formula & symmetry & system & theory & remark & result & observed \\
\hline
B3N2P & I-4m2 & -0.75% isotropic strain within the (110) plane & PBEsol & - & energy relative to the unstrained structure 1.762 meV atom⁻¹; mean in-plane stress σ∥ (positive = tensile) -4.877 GPa & - \\
La2W3O12 & C2/c & - & r²SCAN & - & B/G 2.07; longitudinal wave velocity 3.96 km/s; shear wave velocity 2.14 km/s; average acoustic velocity 2.39 km/s; Debye characteristic temperature 287 K; minimum lattice thermal conductivity κ_min 0.75 W/mK & - \\
CrRh5Pt2 & I4/mmm & - & r²SCAN & - & cell volume per atom 14.0 Å^3/atom & - \\
PbPtH2F8 & C2/m & - & r2SCAN+rVV10 shifted to the HSE06 gap & - & threshold energy for direct absorption of 1 per micrometer 4.75 eV; calculated E_onset − Eg 0.68 eV; threshold energy for direct absorption of 10 per micrometer 7.01 eV; absorption coefficient at 589 nm from direct transitions 0.00 per μm; theoretical maximum power conversion efficiency of a 0.5 μm thick solar cell from direct absorption 0.0 % & - \\
Ba5Ga2Si2 & Ima2 & - & r²SCAN & - & principal EFG component Vzz at the Ga site 5.88 ×10²¹ V/m²; quadrupole asymmetry parameter for gallium 0.97; magnitude of CQ(Ga) 24.3 MHz; highest NQR transition frequency for Ga 13.9 MHz & - \\
AuCu3-type UPb3 & - & (111) facet, d_slab = 10.9 Å & PET-OMat-S (machine-learned potential) & not the ground state & E_surf 0.41 J/m^2 & - \\
CsCdP3O9 & Pnma & indium substitutional on cadmium (In_Cd), under the most favorable growth conditions for the defect & r2SCAN with HSE06 band edges & - & E_form at the VBM (q = +1) -3.41 eV; E_form at the VBM (q = 0) 1.76 eV; E_form at the VBM (q = -1) 6.59 eV & - \\
V2Zn5In & C222 & - & WC & - & mean density of states in a window of roughly ±0.2 eV centred on EF 0.463 states/eV per atom; spin polarization P close to the Fermi level -66.56 %; maximum atom-resolved spin moment 2.273 μ_B & - \\
In5Al & Cm & - & r²SCAN & - & ε2^inter(0.5 eV) 162; ε2^inter(0.75 eV) 109; ε2^inter(1 eV) 70; ε2^inter(1.25 eV) 47; ε2^inter(1.5 eV) 36; ε2^inter(2 eV) 19 & - \\
cubic In2Ge2O7 & - & for T = 300 K & r²SCAN & - & cutoff frequency for 50% of the phonon heat transport 79 cm-1; cutoff frequency for 90% of the phonon heat transport 374 cm-1 & - \\
La3Ni2Ge7 & Cmmm & - & r²SCAN & - & n(Ge 4s) per atom summed over filled states 1.4; occupied Ge 4s band centre relative to EF -8.40 eV; n(Ge 4p) per atom summed over filled states 2.7; occupied Ge 4p band centre relative to EF -2.90 eV & - \\
ScHf2Al9 & P4/mmm & - & r²SCAN & - & second-order elastic constant C11 200 GPa; second-order elastic constant C12 60.9 GPa; second-order elastic constant C13 60.2 GPa; second-order elastic constant C33 198 GPa; second-order elastic constant C44 79.4 GPa; second-order elastic constant C66 81.1 GPa & - \\
NaLiCuBr3 & P2_1/m & - & HSE06 & - & calculated electronic band gap 3.35 eV & - \\
LaTi4N6 & Cmcm & - & r²SCAN & - & mean atoms-in-molecules (AIM) basin volume for La 16.2 Å3; mean atoms-in-molecules (AIM) basin volume for Ti 7.6 Å3; mean atoms-in-molecules (AIM) basin volume for N 12.3 Å3 & - \\
LiMgVO4 & Cmcm & - & revPBE+D3 & - & static dielectric constant 9.1 & static permittivity = 9.1 (microwave dielectric measurement) \\
K4Mn3F10 & I4/mmm & - & HSE06 & - & calculated direct band gap 5.07 eV & - \\
LiMn(PO4)F & P-1 & - & HSE06 & - & calculated direct band gap 3.14 eV & - \\
NiRuTeO6 & P-31c & - & r2SCAN+U & has imaginary modes & min. phonon freq. (imag. as negative) -259 cm-1 & - \\
UNTe & P4/nmm & - & LDA (VWN) & - & magnetization M 0.33 μB/atom & - \\
Mg4IrAg2 & R-3m & - & r²SCAN & - & second-order elastic constant C11 122 GPa; second-order elastic constant C12 57.5 GPa; second-order elastic constant C13 43.6 GPa; second-order elastic constant C33 111 GPa; second-order elastic constant C44 28.2 GPa; second-order elastic constant C14 -4.0 GPa & - \\
C11H10Cl2N2O9 & P2_12_12 & - & r²SCAN & - & r2SCAN band gap without spin-orbit coupling 3.26 eV & - \\
RbSc3F10 & Pmma & - & r²SCAN & - & strongest IR peak position 384 cm-1; absolute infrared intensity of the most intense band 1128 km/mol; total integrated IR intensity 6016 km/mol; highest polar LO phonon frequency 649 cm-1 & - \\
ZnTaNbO6 & P21212 & - & HSE06 & - & static dielectric constant 23.0 & - \\
Co2Ir3Al4 & Pmmm & parallel spins & PBEsol & - & maximum atom-resolved spin moment 1.680 μ_B; mean density of states in a window of roughly ±0.4 eV centred on EF 0.721 states/eV per atom; spin polarization P close to the Fermi level -55.83 % & - \\
CuZn6Al2 & C2/m & - & r²SCAN & - & mean atoms-in-molecules (AIM) basin volume for Cu 16.3 Å3; mean atoms-in-molecules (AIM) basin volume for Zn 15.9 Å3; mean atoms-in-molecules (AIM) basin volume for Al 12.6 Å3 & - \\
BiFe2GaO6 & C2/c & - & r2SCAN+U & - & conduction-band density-of-states effective mass 2.9 mₑ; electron effective density of states (Nc) at room temperature 1.3e+20 cm^-3; separation between the lowest conduction band and the next one of the same spin 0.14 eV; hole mass 3.5 mₑ; hole density-of-states effective mass 5.7 mₑ; Nv at room temperature 3.4e+20 cm^-3 & - \\
rhombohedral Sb & R-3m & applied [1-100]–[0001] shear of +2.25% & PBEsol & - & lowest zone-center optical phonon frequency (negative if imaginary) 88.87 cm-1 & - \\
CaSnO3 & Cmcm & (130) facet & r²SCAN & - & E_surf 1.07 J/m^2 & - \\
AgAu2PSe4 & I-42m & - & MS2 & doubtful: it includes the strain energy of another functional's geometry & formation energy per atom 0.12 eV/atom & - \\
FeGe2 & P4_2/mnm & - & HSE06 & - & calculated direct band gap 0.87 eV & - \\
TaRh & P4/mmm & (101) facet, d_slab = 4.6 Å & HISS+SOC & - & mean density of states in a window of roughly ±0.2 eV centred on EF 0.877 states/eV per atom & - \\
CuIn2S4 & P63mc & - & r2SCAN+rVV10 & doubtful: it includes the strain energy of another functional's geometry & formation energy per atom -0.57 eV/atom & - \\